{"compound": "ordered Cd₀.₈Mg₀.₂Te", "space_group": "#44", "method": "DFT-PBEsol", "cell volume per atom [Å3/atom]": 34.0}
{"compound": "Mg(ClO₄)₂", "space_group": "#14", "method": "DFT-r2SCAN", "cell volume per atom [Å3/atom]": 12.9, "experiment": "volume = 12.82 Å³/atom (296 K, diffraction)"}
{"compound": "Tl₂AsBi", "space_group": "#122", "system": "under biaxial strain of -1.2% in the (110) plane", "method": "PET-OMat-S (machine-learned potential)", "cell volume per atom [Å3/atom]": 36.8}
{"compound": "Zn₄SiN₄", "space_group": "#11", "method": "DFT-r2SCAN", "cell volume per atom [Å3/atom]": 11.5}
{"compound": "C12H11N5O", "space_group": "P21", "method": "r²SCAN+rVV10", "cell volume per atom [Å3/atom]": 9.5}
{"compound": "KSrBO₃", "space_group": "#194", "method": "DFT-r2SCAN", "cell volume per atom [Å3/atom]": 15.3}
{"compound": "Ga4GeSiTe2", "space_group": "I-42m", "method": "r²SCAN+rVV10", "cell volume per atom [Å3/atom]": 25.8}
{"compound": "ZrSnCl₆", "space_group": "#163", "method": "r²SCAN+rVV10", "cell volume per atom [Å3/atom]": 29.3}
{"compound": "W₄CoP", "space_group": "#124", "method": "DFT-r2SCAN", "cell volume per atom [Å3/atom]": 13.9}
{"compound": "SnSc₂Te₄", "space_group": "#166", "method": "r²SCAN+rVV10", "cell volume per atom [Å3/atom]": 30.7}
{"compound": "RhCu₂Zn₄", "space_group": "#139", "method": "DFT-PBEsol", "cell volume per atom [Å3/atom]": 14.0}
{"compound": "AuLiS", "space_group": "Cmcm", "method": "DFT-PBEsol", "cell volume per atom [Å3/atom]": 19.0, "experiment": "AuLiS (Fddd): volume = 18.69 Å³/atom (153 K, diffraction)"}
{"compound": "tetragonal SrTiO3", "space_group": "I4/mcm", "method": "r²SCAN+U", "cell volume per atom [Å3/atom]": 11.9, "experiment": "volume = 11.84 Å³/atom (diffraction)"}
{"compound": "Yb₄AgPt₃Sb₄", "space_group": "#215", "method": "DFT-r2SCAN", "cell volume per atom [Å3/atom]": 24.1}
{"compound": "Ba₂CaS₃", "space_group": "#71", "method": "PET-MAD-S 1.6+D3(BJ) (machine-learned potential)", "cell volume per atom [Å3/atom]": 29.3}
{"compound": "hexagonal diamond Si", "space_group": "#194", "system": "under biaxial strain of -1% in the (112̄0) plane", "method": "CAM-B3LYP", "cell volume per atom [Å3/atom]": 19.8, "experiment": "unstrained Si (Fd-3m): volume = 20.02 Å³/atom (298 K, diffraction)"}
{"compound": "MgPbSSe", "space_group": "#12", "method": "SevenNet-l3i5 (machine-learned potential)", "cell volume per atom [Å3/atom]": 23.9}
{"compound": "NaPdO(AsO4)", "space_group": "C2/c", "method": "DFT-r2SCAN", "cell volume per atom [Å3/atom]": 11.8}
{"compound": "BaCuBSe₃", "space_group": "#12", "system": "P = 6 GPa", "method": "MACE-MPA-0 (machine-learned potential)", "cell volume per atom [Å3/atom]": 21.9}
{"compound": "mitrofanovite Pt₃Te₄", "method": "rev-vdW-DF2", "cell volume per atom [Å3/atom]": 23.7, "experiment": "volume = 23.21 Å³/atom (diffraction)"}
{"compound": "Mg₃CdSn₂Se₆", "space_group": "#99", "method": "r²SCAN+rVV10", "cell volume per atom [Å3/atom]": 27.7}
{"compound": "LaZn₄", "space_group": "#63", "method": "PET-OMat-S (machine-learned potential)", "cell volume per atom [Å3/atom]": 19.9, "experiment": "volume = 20.01 Å³/atom (296 K, diffraction)"}
{"compound": "Y₂CuGe", "space_group": "#38", "method": "DFT-r2SCAN", "cell volume per atom [Å3/atom]": 22.6}
{"compound": "Co₄FePtNi₁₂", "space_group": "#2", "system": "ε_[100] = +2%, uniaxial", "method": "MACE-MPA-0 (machine-learned potential)", "cell volume per atom [Å3/atom]": 11.4}